DFT results

According to r2SCAN with spin–orbit coupling, electrons in TlF (Pbcm) has a peak relaxation-time-normalized power factor at 300 K of 11 ×10¹⁰ W/(m K² s), a peak relaxation-time-normalized power factor at 600 K of 30 ×10¹⁰ W/(m K² s) and a peak relaxation-time-normalized power factor at 900 K of 53 ×10¹⁰ W/(m K² s). At the HSE level, monoclinic SrMn(SeO3)2 (P2_1/c, No. 14) shows a theoretical band gap Eg of 4.9 eV. At the r2SCAN+rVV10 level, Rb3GaSe3 (C2/m) shows an E_form of -1.3 eV/atom. According to HSE, the copper interstitial (Cu_i) in delta-UO3 (remark: The perfect crystal gains by a distortion that a defect or a carrier set off in another calculation, so it is probably unstable at 0 K, and these numbers are for the undistorted form) has a (2+/3+) charge transition level above the VBM of 0.94 eV and a (2+/3+) charge transition level below the CBM of 2.30 eV. At the r2SCAN+rVV10 level, orthorhombic CuInHfTe2Se (Cmcm, No. 63) shows a bulk-to-shear modulus ratio of 1.45, a longitudinal acoustic velocity of 3.22 km/s, a shear sound velocity of 1.93 km/s, a mean sound speed of 2.13 km/s, a Debye temp. of 217 K and a lower limit of lattice thermal conductivity of 0.46 W/m-K. According to LDA, a two-dimensional crystal of monoclinic MgCd2Cl6 (C2/m, No. 12) (3L) has a surface electron affinity of 4.5 eV. At the r2SCAN+rVV10 level, RbGdS2 (R-3m) shows an average on-site force constant of Rb of 39 N/m, an average on-site force constant of Gd of 133 N/m and an average on-site force constant of S of 91 N/m. At the r2SCAN, against HSE06's band edges level, lithium at the magnesium position (Li_Mg) in tetragonal Mg3BN3 (P4/mmm, No. 123) shows a deepest defect level measured from the nearest band edge of 0.55 eV and a dopant acceptor ionisation energy from the valence-band edge of 0.55 eV. At the r²SCAN level, amorphous Cu59Zr41 (remark: a learned potential made the glass) shows a harmonic heat capacity at 100 K of 0.230 J/g·K, a harmonic heat capacity at 150 K of 0.279 J/g·K, a harmonic heat capacity at 200 K of 0.300 J/g·K, a harmonic heat capacity at 250 K of 0.311 J/g·K, a harmonic heat capacity at 300 K of 0.318 J/g·K and a harmonic heat capacity at 400 K of 0.324 J/g·K. At the r²SCAN level, tetragonal Co4Pt3 (I4/mmm, No. 139) shows a plasma frequency of 6.77 eV, an rms Fermi velocity ⟨v_F²⟩^(1/2) of 5.50 ×10⁵ m/s, a product of electrical resistivity ρ and carrier mean free path λ of 7.14 ×10⁻¹⁶ Ω m², a minimum plasma energy ħω_p of 5.38 eV, an ωp,max of 7.37 eV and a ρλ along the most favorable axis of 5.82 ×10⁻¹⁶ Ω m². At the rVV10 level, ZrPtS4 (P2/m) (remark: doubtful) shows a directionally averaged hole effective mass (harmonic mean) of 0.599 mₑ. At the r²SCAN level, monoclinic Ca2BiGaO6 (P2_1/c, No. 14) shows a bulk-to-shear modulus ratio of 2.04, a longitudinal acoustic velocity of 6.38 km/s, a shear sound velocity of 3.47 km/s, a mean sound speed of 3.87 km/s, a Debye temp. of 502 K and a lower limit of lattice thermal conductivity of 1.4 W/m-K. In experiments on unstrained CeO2 (Fm-3m), the thermal conductivity is 10.8 W/(m K) (300 K). According to r²SCAN, fluorite CeO2 (+0.8% [110] uniaxial strain) has a softest optical mode frequency at q = 0 (negative if unstable) of 265.8 cm⁻¹, an average lattice thermal conductivity at 300 K of 13.38 W/m-K and a Tr(κL)/3 at 300 K with zero isotopic mass variance of 13.40 W/m-K. At the r2SCAN+SOC level, tetragonal YZnSn2 (P4/nmm, No. 129) ((001) in-plane biaxial strain of +0.5%) shows an average DOS within approximately ±0.2 eV of the Fermi level of 0.369 states/eV per atom, a total energy per atom referenced to zero strain of 0.442 meV per atom and a mean in-plane stress σ∥ (positive = tensile) of 0.606 GPa. At the r2SCAN+U level, CrVO4-type FePO4 (112) (terminated by O over O, O and PO, from the bulk band edges) shows a surface ionization potential of 8.2 eV. According to r2SCAN+U, gamma-Fe2SiO4 (Fd-3m, No. 227) (remark: the magnetic order is undecided) has a net magnetization of 0.00 T and an E(lowest non-FM order) − E(FM) of -3 meV per magnetic atom. According to dielectric-dependent PBE0, a-Si0.8Ca0.2O1.31N0.33 on a GaN substrate (remark: a learned potential made the glass) has a theoretical Eg (insulator) of 6.890 eV. At the a dielectric-dependent hybrid with spin–orbit coupling level, the β-Ga2O3/β-Ga1.75In0.25O3 heterojunction, strained to β-Al0.25Ga1.75O3 (−201) shows a conduction band offset (β-Ga1.75In0.25O3 relative to β-Ga2O3) of -0.049 eV, a theoretical Eg(β-Ga2O3) of 5.118 eV and a theoretical Eg(β-Ga1.75In0.25O3) of 4.901 eV. At the HSE level, monoclinic Rb2Gd4Cu4S9 (20-1) (C2/m, No. 12) (terminated by S over S and Cu, from the bulk band edges) shows a surface ionization potential of 5.7 eV. At the r²SCAN level, tetragonal W2Nb2Si7Ge (I4mm, No. 107) shows a cell volume per atom of 14 Å³ per atom. According to r2SCAN+U, rhombohedral Ca5Mn8O13 (R3m, No. 160) has a nearest-neighbour bond length d(Mn–O) of 2.25 angstrom and a nearest-neighbour bond length d(Ca–O) of 2.34 angstrom. According to r²SCAN, CsYHgBr6 (P312) has an a of 7.281 angstrom, a c lattice constant of 8.153 angstrom, a ρ_calc of 4.001 g/cm3, a mean NN distance of 2.904 angstrom, a minimum first-shell distance around Y of 2.808 angstrom and a longest Y bond length in the first coordination shell of 2.808 angstrom. At the r²SCAN level, orthorhombic Ca2GaAlO5 (Ima2, No. 46) shows a highest thickness-shear piezoelectric coupling K² of 3.7 %, a highest transverse thin-film piezoelectric coefficient e31,f of 0.89 C/m2 and a largest piezoelectric energy harvesting (PEH) figure of merit of 6.1 GPa. At the r²SCAN level, PaNpN2Se (I4mm) shows a magnitude of the Pa spin magnetic moment with spin-orbit coupling of 0.17 μB, a magnitude of the Np spin magnetic moment with spin-orbit coupling of 2.97 μB and a total spin mag. moment incl. SO coupling of 3.84 μB per formula unit.